HSE06 predicts that Ba2GaSbS5 in Pnma has a calculated direct band gap of 3.06 eV, a calculated energy gap including spin-orbit interaction of 2.99 eV and a calculated direct band gap with SOC of 2.99 eV.
r2SCAN predicts that Ruddlesden–Popper Li2SrTa2O7 in I4/mmm has a calculated direct band gap of 3.15 eV and a calculated energy gap including spin-orbit interaction of 2.69 eV. In experiments on Li2SrTa2O7 (I4/mmm), the band gap is 3.9 eV (powder, diffuse reflectance). In experiments on Li2SrTa2O7 (Cmcm), the optical gap is 3.9 eV (roughly, at an unstated temperature, by diffuse reflectance, on a powder).
HSE06 gives SrTi5O11 in Pnma a calculated direct band gap of 4.37 eV and a calculated energy gap including spin-orbit interaction of 4.09 eV.
r2SCAN+rVV10 predicts that KPb2Br5 in I4/mcm has a calculated direct band gap of 3.38 eV and a calculated energy gap including spin-orbit interaction of 2.72 eV. In experiments on KPb2Br5 (monoclinic, P21/c), the optical gap is 3.46 eV (optical absorption edge).
HSE06 predicts that LiGdGeSiN4 in I-4 has a calculated direct band gap of 5.01 eV, a theoretical density of 5.79 g/cm³ and an E_compound − E_competing phases of 40 meV per atom.
HSE06 gives Rb3P2Br9 in P-3m1 a calculated direct band gap of 2.04 eV and a calculated energy gap including spin-orbit interaction of 2.02 eV.
r2SCAN+U gives Tl2Cr3O12 in Pbcn a calculated direct band gap of 2.16 eV.
HSE06 predicts that HgC4N2H4Cl2 in C2/m has a calculated direct band gap of 3.75 eV, a calculated energy gap including spin-orbit interaction of 3.45 eV and a calculated direct band gap with SOC of 3.71 eV.